compound & space group & case & experimental value & functional & remark & result \\
\hline
PrRuGe & P4/nmm & - & - & DFT (r2SCAN) & - & volume 21.6 Å³ per atom \\
Y2Sc2Ge2O & I4/mmm & - & - & DFT (r2SCAN) & - & field gradient Vzz (Y) 1.18 ×10²¹ V/m²; field gradient's asymmetry (Y) 0.00; field gradient Vzz (Sc) -3.88 ×10²¹ V/m²; field gradient's asymmetry (Sc) 0.13; quadrupole coupling size (Sc) 20.6 MHz; highest NQR line (Sc) 4.42 MHz \\
ordered Hf$_{0.5}$Ti$_{1.5}$P & I4mm & - & - & DFT-PBEsol & - & lowest optical phonon at the zone centre (negative if imaginary) 135.0 cm⁻¹ \\
Eu2ZnNiO6 & P21/c & - & - & hybrid DFT (HSE06) & - & sizes of the largest moments within atomic spheres (Eu) 5.90 μB \\
C$_{11}$H$_{19}$Cl$_{2}$NO$_{3}$RuS$_{2}$ & P-1 & - & - & r2SCAN+rVV10 shifted to the HSE06 gap & - & refractive index at long wavelengths 1.82; electronic permittivity 3.33; refractive index at 589 nm 1.98; birefringence at long wavelengths 0.267; birefringence at 589 nm 0.555; onset of direct absorption at 1 per μm 2.27 eV \\
Sr$_{4}$RhAg & C2/c & - & - & DFT (r2SCAN) & - & resistivity times mean free path along worst axis 49.5 ×10⁻¹⁶ Ω m² \\
ordered In$_{0.25}$Al$_{0.75}$Sb & Cm & - & - & hybrid DFT (HSE06) & - & lattice constant a 14.68 Å; lattice constant b 4.425 Å; lattice constant c 7.670 Å; density 4.621 g/cm³; mean distance to the nearest neighbour 2.684 Å; β of the conventional cell 99.99 ° \\
LaZn2PN4 & I-42m & - & - & DFT (r2SCAN) & - & energy above hull 0.0 meV/atom; cohesive energy 4.55 eV/atom; density 6.20 g/cm³ \\
C8H10BaN2O7 & C2/c & - & - & r2SCAN+rVV10 & - & electron density of states mass 4.4 m_e; effective density of conduction states at 300 K 2.3e+20 per cm³; distance to the next conduction band 0.10 eV; hole mass 3.1 m_e; hole density of states mass 2.7 m_e; effective density of valence states at 300 K 1.1e+20 per cm³ \\
SnNb$_{4}$Se$_{8}$ & C2/m & - & - & r2SCAN+rVV10 & - & mean Bader charge (Sn) 0.94 e; mean Bader charge (Nb) 1.43 e; mean Bader charge (Se) -0.83 e \\
CrMoO$_{3}$ & R-3 & at T = 300 K & - & r2SCAN+U & - & frequency below which heat is carried (50%) 79 cm-1; frequency below which heat is carried (90%) 165 cm-1 \\
GeNbCl$_{8}$ & Cmmm & - & - & QSGW & - & least direct gap by QSGW 3.73 eV \\
Ru$_{3}$As$_{2}$ & Pnma & - & - & a learned potential, on a structure that the potential relaxed and DFT didn't & - & volume by a learned potential, on a structure that it relaxed and DFT didn't 15.18 Å³ per atom; formation energy by a learned potential, on a structure that it relaxed and DFT didn't -0.030 eV per atom; energy above rivals by a learned potential, on a structure that it relaxed and DFT didn't 256 meV per atom \\
BaZnF4 & Cmc21 & - & - & PBE+D3 & - & electronic permittivity 2.51 \\
MgTe & Pmmn & - & MgTe (P63mc): volume 32.42 Å³/atom (diffraction) & r2SCAN+rVV10 & - & volume 35.1 Å³ per atom \\
B3 N3 Te1 Zn1 & P3̄ & - & - & DFT (r2SCAN) & - & energy above competing phases 30 meV/atom \\
Cd$_{2}$Zn$_{2}$TeSe$_{3}$ & C2 & - & - & r2SCAN+rVV10 & - & mean electron effective mass 0.11 electron masses \\
PbZr$_{3}$O$_{4}$F$_{6}$ & Fm-3m & - & - & r2SCAN shifted to the HSE06 gap + SOC & - & onset of direct absorption at 10 per μm 5.09 eV; direct absorption at 589 nm 0.00 per μm; efficiency of an ideal solar cell 0.5 μm thick by direct absorption 0.0 % \\
Ti$_{3}$WN$_{4}$ & Pm-3m & - & - & DFT (r2SCAN) & - & interband ε2 (3 eV) 2.4; interband ε2 (5 eV) 5.6 \\
Mg$_{2}$Cd$_{3}$ZnO$_{6}$ & C2 & - & - & DFT (r2SCAN) & without LO-TO splitting & highest zone-center phonon frequency 639 cm⁻¹ \\
ordered SnSe$_{0.5}$S$_{0.5}$ & P2$_{1}$/m & - & - & r2SCAN+rVV10 and r2SCAN & - & mean longitudinal polar phonon 26 meV \\
Sr3Sc4O9 & R3 & - & - & DFT (r2SCAN) & - & strongest Raman line 396 cm-1; strongest Raman line percent of area 10; strongest Raman line efficiency 23 ×10⁻⁹ per cm per sr; total Raman efficiency 220 ×10⁻⁹ per cm per sr; mean electronic permittivity 4.01 \\
Ba$_{3}$Sn$_{2}$Bi$_{3}$ & C2/m & - & - & r2SCAN+rVV10 & - & interband ε2 (3 eV) 12; interband ε2 (5 eV) 6.2 \\
CaZrF$_{6}$ & R-3 & - & - & DFT (LDA) & doubtful: the cells may differ in a second way, such as a distortion that only some of them made, so their differences needn't come from the stated change & volume 17.4 Å³ per atom \\
Zr$_{5}$Pb$_{3}$Se & P6$_{3}$/mcm & - & - & DFT (r2SCAN) & - & formation energy -0.68 eV per atom \\
TaPd$_{5}$Cu$_{2}$ & I4/mmm & - & - & DFT (r2SCAN) & - & reflectance (450 nm) 60 %; reflectance (550 nm) 61 %; reflectance (633 nm) 62 %; reflectance (650 nm) 62 % \\
In$_{3}$Se$_{2}$ & R-3m & (01-15) facet & - & r2SCAN+rVV10 & - & surface energy 0.39 J/m² \\
Mg$_{2}$SiO$_{4}$ & Fddd & - & Mg2SiO4 (Pnma): volume 10.33 Å³/atom (298 K, diffraction) & DFT (r2SCAN) & - & volume 10.4 Å³ per atom \\
Pm$_{2}$O$_{2}$(CO$_{3}$) & Cmcm & - & - & DFT (r2SCAN) & 4f levels left out & energy above hull 0.0 meV/atom; density 5.97 g/cm³ \\
orthorhombic AgInSe$_{2}$ & - & - & - & HSE06 + SOC & - & undoped Seebeck coefficient (a, 600 K) -585 μV/K; undoped Seebeck coefficient (a, 900 K) -416 μV/K; undoped Seebeck coefficient (b, 600 K) -697 μV/K; undoped Seebeck coefficient (b, 900 K) -471 μV/K; undoped Seebeck coefficient (c, 600 K) -710 μV/K; undoped Seebeck coefficient (c, 900 K) -471 μV/K \\
Fe$_{4}$Pt$_{5}$Al & P4/mmm & - & - & DFT (r2SCAN) & - & resistivity times mean free path along worst axis 14.8 ×10⁻¹⁶ Ω m²; spin polarisation of current 45 % \\
Pu$_{6}$P$_{5}$Cl & C2/m & - & - & DFT (r2SCAN) & - & states at Fermi level with spin-orbit coupling 1.05 per eV per atom \\